Computed values

With HSE06 + spin-orbit coupling, we obtain for conduction electrons in CuGeAsS (space group R3m, no. 160) an absolute Seebeck coefficient S(T = 900 K) at doping level N = 1e+18 cm⁻³ of -215 μV K⁻¹, an absolute Seebeck coefficient S(T = 900 K) at doping level N = 1e+19 cm⁻³ of -305 μV K⁻¹ and an absolute Seebeck coefficient S(T = 900 K) at doping level N = 1e+20 cm⁻³ of -196 μV K⁻¹. With HSE06, we obtain for a tetragonal silver thiogallate(101) slab (top layer Ag, then S, from the bulk band edges) a surface electron affinity of 3.95 eV. Calculations on a Sn-on-As substitution (Sn<sub>As</sub>) in FeSi<sub>4</sub>As<sub>4</sub> (space group P1, no. 1) (1a (0.33, 0.23, 0.77), allowed μ<sub>i</sub> giving the lowest defect ΔH<sub>f</sub>) with r2SCAN with HSE06 band edges yield a defect formation energy at mid-gap of 1.53 eV. With HSE06, we obtain for BaSrMgWO<sub>6</sub> (space group F-43m, no. 216) a computed minimum direct energy gap of 4.427 eV. With r²SCAN, we obtain for the (11-20) surface of CaHfO3 (space group R3c) an E<sub>vac</sub> − E<sub>VBM</sub> of 6.18 eV. With HSE06, we obtain for a Sb-on-Ge substitution (Sb<sub>Ge</sub>) in Cu<sub>2</sub>CdGeTe<sub>2</sub>S<sub>2</sub> (space group C2, no. 5) an ε(+1/0) − E<sub>v</sub> of 0.61 eV, an E<sub>c</sub> − ε(+1/0) of 0.43 eV, an ε(0/-1) − E<sub>v</sub> of 0.85 eV and an E<sub>c</sub> − ε(0/-1) of 0.19 eV. Calculations on SmYBr3 (space group C2/m) with r2SCAN+rVV10 shifted to the HSE06 gap (remark: 4f levels left out) yield a computed onset energy in excess of the band gap E<sub>g</sub> of 0.17 eV, a lowest photon energy with direct absorption coefficient α<sub>dir</sub> ≥ 10 μm⁻¹ of 1.39 eV, a coefficient of direct absorption for 589 nm light of 20 per μm and a photovoltaic efficiency limit of a 0.5 μm film from direct optical transitions of 27.7 %. With HSE06, we obtain for SrGeOsO<sub>6</sub> (space group C2, no. 5) a computed band gap E<sub>g</sub> of 1.83 eV. Calculations on a LiLuMo<sub>3</sub>O<sub>8</sub>(10-10) slab (space group P6<sub>3</sub>mc, no. 186) with r2SCAN+U yield an E<sub>vac</sub> − E<sub>VBM</sub> of 5.06 eV. Calculations on Ni5GeAs2 (space group Immm) with r²SCAN yield a colour parameter L* of 80, a CIELAB red-green coordinate a* of -1, a CIELAB b* of 13 and a CIELAB chroma of 13. Calculations on Ca<sub>2</sub>Ir<sub>2</sub>Ga<sub>3</sub> (space group C2/m, no. 12) with r²SCAN yield an orbital-resolved DOS at E<sub>F</sub> for Ca 3d (eV⁻¹ per Ca atom) of 0.24, an orbital-resolved DOS at E<sub>F</sub> for Ir 5d (eV⁻¹ per Ir atom) of 0.38, an orbital-resolved DOS at E<sub>F</sub> for Ga 4s (eV⁻¹ per Ga atom) of 0.041 and an orbital-resolved DOS at E<sub>F</sub> for Ga 4p (eV⁻¹ per Ga atom) of 0.36. Calculations on Sr<sub>2</sub>As<sub>6</sub>O<sub>11</sub> (space group P1, no. 1) with r²SCAN yield an average volume per atom of 15.8 Å^3/atom. Calculations on Ni<sub>3</sub>Cr<sub>2</sub>V(PO<sub>4</sub>)<sub>6</sub> (space group R3, no. 146) with r2SCAN+U yield a net magnetic moment μ of 0.08 μB per atom. With r2SCAN + spin-orbit coupling, we obtain for conduction electrons in Cd<sub>4</sub>TeSe<sub>2</sub>S (space group I-42m, no. 121) an absolute Seebeck coefficient S(T = 600 K) at doping level N = 1e+18 cm⁻³ of -304 μV K⁻¹ and an absolute Seebeck coefficient S(T = 600 K) at doping level N = 1e+19 cm⁻³ of -132 μV K⁻¹. Calculations on C14 NbMn<sub>2</sub> with r2SCAN, for the best-conducting or the mean polarisation (remark: above a zero of ε1 at 0.25 eV that is too damped to count) yield an energy ħω_pl of the lowest plasma resonance (highest-conductivity or mean polarisation) of 8.99 eV. When CaTe2O5 (P21/c) is measured, the volume is 16.87 Å³/atom (293 K, diffraction). Calculations on CaTe2O5 (space group P21/c) with HSE06 yield an average volume per atom of 17.5 Å^3/atom. With GW (G0W0@r2SCAN), we obtain for GaAlPAs (space group Pmm2, no. 25) a computed band gap E<sub>g</sub> of 1.96 eV. Calculations on conduction electrons in wurtzite gallium(III) arsenide with r2SCAN + spin-orbit coupling yield an absolute Seebeck coefficient S(T = 300 K) at doping level N = 1e+18 cm⁻³ of -172 μV K⁻¹, an absolute Seebeck coefficient S(T = 300 K) at doping level N = 1e+19 cm⁻³ of -106 μV K⁻¹ and an absolute Seebeck coefficient S(T = 300 K) at doping level N = 1e+20 cm⁻³ of -63 μV K⁻¹. Calculations on Zn3STeSe (space group Cc) with GGA-PBEsol yield an electron effective mass of 0.11 m₀. With Boltzmann equation in PET-MAD, on a structure that the potential relaxed and DFT didn't, we obtain for Sc2OSe2 (space group P-3) (temperature: 300) a fraction of the scattering of heat-carrying phonons arising from four-phonon (4ph) processes at room temperature in a Boltzmann transport calculation with a machine learning interatomic potential (MLIP) of 2.9 %, a MLIP-BTE mean free path Λ<sub>50</sub> at 50% thermal conductivity accumulation at room temperature of 49.0 nm, a lattice thermal conductivity along the a axis at room temperature from the Boltzmann transport equation with a machine learning interatomic potential of 2.49 W/m-K, a lattice thermal conductivity κ<sub>b</sub> at room temperature from BTE calculations with an ML potential of 2.49 W/m-K and a c-axis κ<sub>lat</sub> at room temperature from Boltzmann transport with a machine-learned force field of 2.06 W/m-K. With r²SCAN, we obtain for CaAg<sub>2</sub>TiF<sub>8</sub> (space group P2/m, no. 10) a G-modulus of 12.2 GPa, a Young's modulus E of 31.7 GPa, a Poisson's coefficient ν of 0.30, a density of 4.17 g/cm^3, a bulk modulus of elasticity of 18.8 GPa and a universal anisotropy factor A<sub>U</sub> of 3.8. With PET-OMat-S (machine-learned potential), we obtain for MoNiGe2 (space group P4mm) (remark: without LO-TO splitting) a highest optical phonon frequency at Γ of 231 1/cm. Calculations on gadolinium-155 Mössbauer spectra of RaGdCuTe<sub>3</sub> (space group Cmcm, no. 63) with r2SCAN+rVV10 yield a Gd isomer shift relative to the SmPd<sub>3</sub> source of 0.57 mm/s, a signed quadrupole coupling constant (QCC) of Gd of -0.96 mm/s, a V<sub>zz</sub> at the Gd nucleus of -2.19 ×10²¹ V/m² and a gadolinium electric field gradient (EFG) asymmetry parameter of 0.48. With r2SCAN with HSE06 band edges, we obtain for a Ni-on-Cu substitution (Ni<sub>Cu</sub>) in BiCuPdSe<sub>3</sub> (space group P2<sub>1</sub>2<sub>1</sub>2<sub>1</sub>, no. 19) (remark: further charges may be stable) an ε(+1/0) − E<sub>v</sub> of 0.65 eV, an E<sub>c</sub> − ε(+1/0) of 0.36 eV, an ε(0/-1) − E<sub>v</sub> of 0.88 eV and an E<sub>c</sub> − ε(0/-1) of 0.12 eV. Calculations on a vacancy on the Ti sublattice (V<sub>Ti</sub>) in defect spinel Zn<sub>2</sub>Ti<sub>3</sub>O<sub>8</sub> (growth conditions most conducive to defect formation) with r2SCAN with HSE06 band edges yield an E<sub>f</sub>(q = +4, E<sub>F</sub> = E<sub>VBM</sub>) of 3.15 eV, an E<sub>f</sub>(q = +3, E<sub>F</sub> = E<sub>VBM</sub>) of 3.27 eV, an E<sub>f</sub>(q = +1, E<sub>F</sub> = E<sub>VBM</sub>) of 4.35 eV, an E<sub>f</sub>(q = -1, E<sub>F</sub> = E<sub>VBM</sub>) of 8.00 eV and an E<sub>f</sub>(q = -2, E<sub>F</sub> = E<sub>VBM</sub>) of 10.38 eV. With r2SCAN shifted to the HSE06 gap, we obtain for Na<sub>2</sub>LaBiO<sub>4</sub> (space group P2/m, no. 10) a long-wavelength index of refraction of 2.11, a high-frequency dielectric constant of 4.45, a 589 nm refractive index of 2.19, a zero-frequency electronic birefringence Δn(0) of 0.156, a birefringence at 589 nm of 0.174 and an Abbe value of 18. With r²SCAN, we obtain for zirconium tungsten molybdate (ZrWMoO<sub>8</sub>) (space group R3, no. 146) an average volume per atom of 15.0 Å^3/atom. Calculations on conduction electrons in Ca<sub>4</sub>N<sub>2</sub>S (space group Cmcm, no. 63) with r2SCAN + spin-orbit coupling yield a (PF/τ)_max (300 K) of 2.7 ×10¹⁰ W/(m K² s), a (PF/τ)_max (600 K) of 8.5 ×10¹⁰ W/(m K² s) and a (PF/τ)_max (900 K) of 15 ×10¹⁰ W/(m K² s). With r2SCAN+rVV10, we obtain for CaAg<sub>2</sub>SnBr<sub>6</sub> (space group R-3, no. 148) a V<sub>zz</sub> at the Sn nucleus of -1.04 ×10²¹ V/m², a tin electric field gradient (EFG) asymmetry parameter of 0.00, a V<sub>zz</sub> at the Br nucleus of 12.6 ×10²¹ V/m², a bromine electric field gradient (EFG) asymmetry parameter of 0.09, a magnitude of the Br quadrupole coupling constant of 94.4 MHz and a highest Br NQR frequency of 47.3 MHz. With RPA@r2SCAN, we obtain for strontium indium sulfide (SrIn<sub>2</sub>S<sub>4</sub>) (space group I422, no. 97) an enthalpy of formation of -1.30 eV atom⁻¹. With r2SCAN+rVV10, we obtain for BaTaNbS6 (space group P3) (at 300 K) a frequency at 50% cumulative lattice thermal conductivity of 27 1/cm and a frequency at 90% cumulative lattice thermal conductivity of 99 1/cm. With r2SCAN with HSE06 band edges, we obtain for N on O's site in Sr3(BO3)P (space group P63/mmc) (remark: further charges may be stable) a 0–0 transition energy for electron capture starting from charge state 0 of 1.84 eV, a reorganization energy for electron capture by the q = 0 defect of 0.74 eV, a mean phonon energy E<sub>ph</sub> for capture of an electron by the 0 charge state of 72 meV, a HR factor S, lower limit (e⁻ capture, charge state 0) of 10.3, a classical activation energy for non-radiative electron capture by a centre of charge 0 of 0.41 eV and an emission peak energy for radiative electron capture in charge state 0 of 1.10 eV.